r²SCAN+U gives SrMgNiP₂O₈ (space group P1̄, #2) (at 300 kelvin) an upper cut-off frequency enclosing 50% of the integrated spectral thermal conductivity κ(ω) of 60 cm-1 and an upper cut-off frequency enclosing 90% of the integrated spectral thermal conductivity κ(ω) of 168 cm-1. r²SCAN+rVV10 predicts that TbPrH₂I₄ (space group P6̄m2, #187) has an effective hole mass parallel to the ab plane of 1.5 m_e and a hole mass parallel to the c-axis of 2.2 m_e. HSE06 gives an Oᵢ center in columbite-type magnesium metavanadate a (2+/+) thermodynamic transition level above the valence band edge of 1.17 eV, a (2+/+) thermodynamic transition level below the conduction band edge of 2.40 eV, a (+/0) thermodynamic transition level above the valence band edge of 1.59 eV and a (+/0) thermodynamic transition level below the conduction band edge of 1.97 eV. r²SCAN gives BaAg4Al4 (space group P42/nmc) an absorptive part of the interband relative permittivity at 0.5 eV of 88, an absorptive part of the interband relative permittivity at 0.75 eV of 54, an absorptive part of the interband relative permittivity at 1 eV of 28, an absorptive part of the interband relative permittivity at 1.25 eV of 21, an absorptive part of the interband relative permittivity at 1.5 eV of 21 and an absorptive part of the interband relative permittivity at 2 eV of 24. r²SCAN with HSE06 band edges predicts that an Y(Ba) center in NbLaBa₂O₆ (space group C2/m, #12) (remark: further charges may be stable) has an unpaired electron number in the q = +1 state of 0.00 and an unpaired electron number in the q = 0 state of 1. r²SCANh predicts that LaAsTe (space group Pnma) has a V/N of 29 Å^3/atom. As measured, it has a volume of 28.05 Å³/atom (153 K, diffraction). r²SCAN predicts that YBC (space group C2/m) has a CIE L* of 65, a CIELAB a* of 6, a CIE b* of 8 and a C*ab of 10. r²SCAN predicts that GaFeCo₂ (space group P4/mmm, #123) has a d ln M/d ln V of 0.63 and an inverse volume compressibility of 196 GPa. r²SCAN gives IrCr₂B₂ (space group Pnnm, #58) a Cr 3d PDOS per atom integrated over occupied states of 5.0, an occupied Cr 3d band centre relative to EF of -2.46 eV, an Ir 5d PDOS per atom integrated over occupied states of 7.8, an occupied Ir 5d band centre relative to EF of -3.98 eV, a B 2p PDOS per atom integrated over occupied states of 2.6 and an occupied B 2p band centre relative to EF of -5.02 eV. r²SCAN predicts that In₂LiCsCl₈ (space group R3̄, #148) has a r²SCAN energy gap without spin-orbit interaction of 4.16 eV. r²SCAN predicts that YPd3Pt2 (space group R-3m) has a product of resistivity and electron mean free path along the least favourable axis of 25.9 ×10⁻¹⁶ Ω m². r²SCAN+rVV10 predicts that F-43m ZnSe(110) on P-3m1 Rb2PtC2(10-10) has a work of separation W_sep of 0.195 J/m², a minimum distance across the interface d_min of 3.33 Å and an interface dipole of 1.61 eV. HSE06 gives VLaNaO₄ (space group P4/nmm, #129) (uniaxial strain ε = -1.5% along [001]) (remark: not the ground state) a largest atomic spin magnetic moment of 0.768 Bohr magnetons, an E_strain of 0.784 meV/atom and a stress along the uniaxial loading direction (positive for tension) of -1.329 GPa. GGA-PBEsol gives Ir₃FeTa₄ (space group I4/mmm, #139) a V/N of 15 Å^3/atom. r²SCAN gives Ti2Nb2Co (space group I4/mmm) a bulk modulus B0 of 149 GPa. r²SCAN gives ZnTe (zinc telluride) a phonon thermal conductivity κph in the direction where it is highest, from the Boltzmann equation with r2SCAN at room temperature of 18.97 W/mK and a r2SCAN gain in phonon thermal conductivity at room temperature with all elements monoisotopic of 4.2 %. r²SCAN+D3(BJ) gives Al₄S₄TeSe (space group Cm, #8) a unit-cell parameter a of 20.63 Å, a b-axis lattice constant of 3.615 Å, a c-axis lattice parameter of 6.068 Å, a density ρ of 3.259 g/cm³, a mean NN distance of 2.317 Å and a β angle of the conventional unit cell of 94.26 degrees. r²SCAN + SOC gives holes in cubic CsSrCl3 (space group Pm-3m) a (S²σ/τ)_max at room temperature of 24 ×10¹⁰ W/(m K² s), a (S²σ/τ)_max at T = 600 K of 40 ×10¹⁰ W/(m K² s) and a (S²σ/τ)_max at T = 900 K of 45 ×10¹⁰ W/(m K² s). GGA-PBE gives bixbyite indium sesquioxide a low-frequency dielectric constant of 12. r²SCAN predicts that PtNi₇As₂ (space group I4/mmm, #139) (remark: metallic, and in good metals electrons carry most of the heat) has a ratio of bulk to shear moduli (K/G) of 3.42, a longitudinal elastic wave velocity (vl) of 5.10 km s⁻¹, a transverse sound velocity of 2.34 km s⁻¹, an average speed of sound of 2.64 km s⁻¹, a Debye temperature (ΘD) of 337 K and a κ_min of 1.0 W/mK. r²SCAN+rVV10 predicts that C₁₂H₁₃N₃O₂S (space group P1̄, #2) has a C 2p PDOS per atom integrated over occupied states of 2.8, a VBM-referenced center of mass of the occupied C 2p partial DOS of -5.06 eV, a H 1s PDOS per atom integrated over occupied states of 0.6, a VBM-referenced center of mass of the occupied H 1s partial DOS of -6.14 eV, an O 2p PDOS per atom integrated over occupied states of 4.8 and a VBM-referenced center of mass of the occupied O 2p partial DOS of -4.05 eV. r²SCANh gives TiTeO₄ (space group Pnna, #52) a calculated Eg of 3.8 eV. r²SCAN predicts that CoLa₂Si₂ (space group C2/m, #12) has a free-carrier plasma frequency of 0.89 eV, a root-mean-square Fermi velocity of 1.54 ×10⁵ m/s, a product of electrical resistivity ρ and carrier mean free path λ of 103 ×10⁻¹⁶ Ω m², a lowest plasma frequency ωp of 0.73 eV, an ωp,max of 1.11 eV and a ρ0λ along the best axis of 72.6 ×10⁻¹⁶ Ω m². r²SCAN predicts that the (110) surface of GaSrTeO₅ (space group C2/c, #15) (GaO-terminated, with O beneath and, on the other side, Sr-terminated, with O beneath) has an average surface energy of 0.63 J/m² and a mean surface stress (fxx + fyy)/2 (tension positive) of 0.4 N/m.